Computed values

With HSEsol, we obtain for TlGaTe2 in I4/mcm a calculated band gap of 0.76 eV. When it is measured, the band gap is 0.84 eV (thermal gap from electrical transport).